Q: What does PET-OMat-S (machine-learned potential) give for wurtzite zinc(II) sulfide (+1.5% biaxial strain in the (0001) plane)?
A: The lowest optical-branch frequency at the BZ center (negative for an imaginary mode) is 75.53 cm-1.

Task: estimate the HSE06@PBE result for GaAlO₃ (R3m) (+0.5% biaxial strain in the (0001) plane).
Answer: calculated band gap E_g 3.6 eV
As measured, GaAlO3 (alloy, R-3c) has a band gap of 6.45 eV (film, XPS energy-loss onset).

Task: estimate the DFT (PBEsol) result for potassium peroxide (P6₃/mmc) (remark: doubtful).
Answer: mean linear thermal expansivity at 300 K 31.04 ppm/K

Q: What does r2SCAN+U give for FeSbOF6 (Cc)?
A: The site magnetic moment (max.) is 4.04 μ_B, the net magnetization is 0.00 T and the ferromagnetic stabilization energy relative to the lowest competing magnetic order is -5 meV per magnetic atom.

Q: What does DFT (PBE) give for the (112̄0) surface plane of R8 silicon (R3̄) (7.1 Å film, hydrogen-capped)?
A: The calculated band gap E_g is 1.4 eV.
In experiments on bulk Si (phase not stated), the band gap is 1.12 eV (near room temperature).

Q: What does HSE06 hybrid DFT give for Na2BaSiO4 (I-42m)?
A: The calculated smallest direct gap is 5.86 eV.

Q: What does VASP (r2SCAN) give for InP containing 2×10¹⁴ C atoms/cm³ and strained by +0.6% (remark: the next with an even envelope)?
A: The level spacing ΔE (ground to next level) is 27.7 meV.

Q: What does DFT (PBEsol) give for AgAl (P2/m) (remark: without LO-TO splitting)?
A: The highest phonon wavenumber at q = 0 (without LO–TO splitting) is 269 cm-1.

Task: estimate the WC result for Pb2MgWO6 (Fm-3m).
Answer: calculated minimum direct band gap 2.625 eV

Task: estimate the r2SCAN meta-GGA result for Rh₃InSnTe₂ (R3̄m).
Answer: enthalpy of formation -0.3 eV atom⁻¹

Q: What does HSE06 hybrid DFT give for potassium difluoroiodate (Pca2₁)?
A: The calculated band gap E_g is 5.7 eV.

Q: What does DFT (PBE) give for calcium titanium oxide (R3̄)?
A: The net spin moment is 0.0 μB per atom.